{"formula": "PdSr4O5", "sg": "I4/m", "xc": "r²SCAN", "maximum local moment m_max [μ_B]": 1.12, "spontaneous magnetization [T]": 0.00, "FM stabilisation energy against the most favourable competing order [meV per magnetic atom]": -154}
{"formula": "distrontium iridium tetroxide (Sr2IrO4)", "sg": "I4/mmm", "expt.": "Sr2IrO4 (I41/acd): saturation moment per atom = 0.0071 μB (polycrystal, 5 K, weak ferromagnet, value at 70 kOe, magnetometry); Sr2IrO4 (tetragonal layered perovskite, I41/acd): ordered moment = 0.36 μB (single crystal, for Ir, single-crystal neutron scattering)", "xc": "r²SCAN", "remark": "the magnetic order is undecided", "maximum local moment m_max [μ_B]": 0.42, "spontaneous magnetization [T]": 0.11, "abs(P(EF)) [%]": 64, "FM stabilisation energy against the most favourable competing order [meV per magnetic atom]": 0.0}
{"formula": "BeCu2AgCs2F10", "sg": "Cm", "xc": "r2SCAN+U", "remark": "the magnetic order is undecided", "maximum local moment m_max [μ_B]": 0.79, "spontaneous magnetization [T]": 0.05, "FM stabilisation energy against the most favourable competing order [meV per magnetic atom]": -18}
{"formula": "La4Bi3", "sg": "I4/mmm", "xc": "r2SCAN+rVV10", "remark": "the magnetic order is undecided", "maximum local moment m_max [μ_B]": 0.06, "spontaneous magnetization [T]": 0.01, "abs(P(EF)) [%]": 9, "FM stabilisation energy against the most favourable competing order [meV per magnetic atom]": 0.0}
{"formula": "MnTbSi2", "sg": "Cmcm", "xc": "r²SCAN", "remark": "4f moments left out; the magnetic order is undecided", "maximum local moment m_max [μ_B]": 2.28, "spontaneous magnetization [T]": 0.00, "abs(P(EF)) [%]": 0.00, "FM stabilisation energy against the most favourable competing order [meV per magnetic atom]": -1}
{"formula": "AlNi9Lu2", "sg": "Cmmm", "xc": "r²SCAN", "maximum local moment m_max [μ_B]": 0.43, "spontaneous magnetization [T]": 0.13, "abs(P(EF)) [%]": 45, "FM stabilisation energy against the most favourable competing order [meV per magnetic atom]": 12}
{"formula": "NiV3O8", "sg": "P1", "xc": "r2SCAN+U", "remark": "the magnetic order is undecided", "maximum local moment m_max [μ_B]": 1.66, "spontaneous magnetization [T]": 0.26, "FM stabilisation energy against the most favourable competing order [meV per magnetic atom]": 0.0}
{"formula": "Fe2Sc2Ge2C", "sg": "C2/m", "xc": "r²SCAN", "maximum local moment m_max [μ_B]": 2.17, "spontaneous magnetization [T]": 0.00, "abs(P(EF)) [%]": 0.00, "FM stabilisation energy against the most favourable competing order [meV per magnetic atom]": -108.9}
{"formula": "V2GaO4", "sg": "I41/amd", "xc": "r2SCAN+U", "maximum local moment m_max [μ_B]": 1.83, "spontaneous magnetization [T]": 0.00, "abs(P(EF)) [%]": 0.00}
{"formula": "AlVBO4", "sg": "Imma", "xc": "r²SCAN", "maximum local moment m_max [μ_B]": 1.83, "spontaneous magnetization [T]": 0.00, "FM stabilisation energy against the most favourable competing order [meV per magnetic atom]": -341}
{"formula": "CsCr3O8", "sg": "P-3", "xc": "r2SCAN+U", "remark": "the magnetic order is undecided", "maximum local moment m_max [μ_B]": 2.32, "spontaneous magnetization [T]": 0.18, "FM stabilisation energy against the most favourable competing order [meV per magnetic atom]": 0.0}
{"formula": "Al3Mn4Si5", "sg": "P4mm", "xc": "r²SCAN", "maximum local moment m_max [μ_B]": 2.28, "spontaneous magnetization [T]": 0.62, "abs(P(EF)) [%]": 6, "FM stabilisation energy against the most favourable competing order [meV per magnetic atom]": 4}